[r2SCAN+rVV10] AgScZrSe4 (space group Imma), at 300 K: κph = 1.9 W/(m K), lattice thermal conductivity κl in the absence of isotopic disorder = 1.9 W/(m K), κL at 100 nm grain size = 1.3 W/(m K), lattice contribution to the thermal diffusivity = 1.2 mm²/s, volumetric heat capacity at constant volume = 1.58 MJ/(m³ K), specific-heat-weighted anharmonic phonon linewidth in percent of frequency = 3.1
[r2SCAN meta-GGA] monoclinic SrZnB2O5 (space group C2), at 600 K: κph = 1.6 W/(m K), lattice thermal conductivity κl in the absence of isotopic disorder = 1.7 W/(m K), κL at 100 nm grain size = 1.5 W/(m K), lattice contribution to the thermal diffusivity = 0.56 mm²/s, volumetric heat capacity at constant volume = 2.96 MJ/(m³ K), specific-heat-weighted anharmonic phonon linewidth in percent of frequency = 7.7
[r2SCAN meta-GGA] tetragonal SmAsO4 (space group I4_1/a), at 300 K: κph = 8.9 W/(m K), lattice thermal conductivity κl in the absence of isotopic disorder = 9.1 W/(m K), κL at 100 nm grain size = 5.7 W/(m K), lattice contribution to the thermal diffusivity = 3.6 mm²/s, volumetric heat capacity at constant volume = 2.48 MJ/(m³ K), specific-heat-weighted anharmonic phonon linewidth in percent of frequency = 1.1
[r2SCAN+U] monoclinic ScV(PO4)2 (space group C2/m), at 300 K: lattice contribution to the thermal conductivity parallel to a = 9.9 W/(m K), lattice contribution to the b-axis thermal conductivity = 16 W/(m K), lattice thermal conductivity along [001] = 11 W/(m K)
[r2SCAN+U] orthorhombic VO2 (space group Pbca), at 300 K (remark: These force constants put the top of the spectrum at 813 cm⁻¹, where frozen waves give 856, so the fit is doubtful): κph = 13 W/(m K), lattice thermal conductivity κl in the absence of isotopic disorder = 13 W/(m K), κL at 100 nm grain size = 8.5 W/(m K), lattice contribution to the thermal diffusivity = 4.3 mm²/s, volumetric heat capacity at constant volume = 2.96 MJ/(m³ K), specific-heat-weighted anharmonic phonon linewidth in percent of frequency = 1.4 [measured: VO2 (P21/c): thermal conductivity 3.5 W/(m K) (polycrystal, 99% dense, 295 K, laser flash)]
[r2SCAN meta-GGA] CaAl2S4 (space group Pnma), at 300 K: κph = 3.8 W/(m K), lattice thermal conductivity κl in the absence of isotopic disorder = 3.8 W/(m K), κL at 100 nm grain size = 2.6 W/(m K), lattice contribution to the thermal diffusivity = 2.3 mm²/s, volumetric heat capacity at constant volume = 1.67 MJ/(m³ K), specific-heat-weighted anharmonic phonon linewidth in percent of frequency = 2.0
[r2SCAN+U] tetragonal CeVO4 (space group I4_1/amd), at 300 K: lattice contribution to the thermal conductivity parallel to a = 6.9 W/(m K), lattice contribution to the b-axis thermal conductivity = 6.9 W/(m K), lattice thermal conductivity along [001] = 9.8 W/(m K)
[r2SCAN+rVV10] monoclinic Pt2SnS6 (space group C2/m), at 600 K: lattice contribution to the thermal conductivity parallel to a = 1.6 W/(m K), lattice contribution to the b-axis thermal conductivity = 26 W/(m K), lattice thermal conductivity along [001] = 13 W/(m K)